How well do first-principles methods describe 1T-ZrTe2?

### Lattice constant a
| source | value | notes |
|---|---|---|
| r²SCAN+D3(BJ) | 3.985 Å | calculated |
| r²SCAN+rVV10 | 3.983 Å | calculated |
| rVV10 | 4.015 Å | calculated |
| lab | 3.95 Å | octahedral, metal-rich sample |

### Density
| source | value | notes |
|---|---|---|
| GGA-PBE | 5.96 g/cm³ | calculated |
| r²SCAN+D3(BJ) | 6.239 g/cm³ | calculated |
| r²SCAN+D4 | 6.08 g/cm³ | calculated |
| rev-vdW-DF2 | 6.43 g/cm³ | calculated |
| r²SCAN | 5.89 g/cm³ | calculated |
| rVV10 | 6.116 g/cm³ | calculated |
| r²SCAN+rVV10 | 6.2 g/cm³ | calculated |
| optB86b-vdW | 6.45 g/cm³ | calculated |
| lab | 6.38 g/cm³ | - |

### Lattice constant c
| source | value | notes |
|---|---|---|
| rVV10 | 6.736 Å | calculated |
| r²SCAN+D3(BJ) | 6.708 Å | calculated |
| r²SCAN+rVV10 | 6.739 Å | calculated |
| lab | 6.63 Å | octahedral coordination |
| lab | 6.624 Å | single crystal, single-crystal X-ray diffraction |

### Cohesive energy
| source | value | notes |
|---|---|---|
| GGA-PBE | 4.57 eV/atom | calculated |
| r²SCAN+rVV10 | 4.72 eV/atom | calculated |
| the RPA on formation and cohesion (on r²SCAN's orbitals) | 4.47 eV/atom | calculated |
| r²SCAN | 4.48 eV/atom | calculated |
| lab | 4.58 eV per atom | heats of formation |

### Heat capacity at 300 K
| source | value | notes |
|---|---|---|
| r²SCAN+rVV10 | 74.1 J/(K mol ZrTe2) | calculated |
| lab | 74.1 J/(mol K) | heat capacity, 298.15 K, low-temperature calorimetry |

### Formation energy
| source | value | notes |
|---|---|---|
| optB86b-vdW | -0.898 eV/atom | calculated |
| BEEF-vdW | -0.869 eV/atom | calculated |
| rev-vdW-DF2 | -0.895 eV/atom | calculated |
| r²SCAN+D3(BJ) | -1.062 eV/atom | calculated |
| r²SCAN+rVV10 | -1.057 eV/atom | calculated |
| rVV10 | -0.843 eV/atom | calculated |
| r²SCAN+D4 | -1.064 eV/atom | calculated |
| LDA | -0.91 eV/atom | calculated |
| GGA-PBE | -0.892 eV/atom | calculated |
| r²SCAN | -1.066 eV/atom | calculated |
| lab | -294.1 kJ/mol, or -1.016 eV/atom | formation enthalpy, powder, 298.15 K, fluorine combustion calorimetry |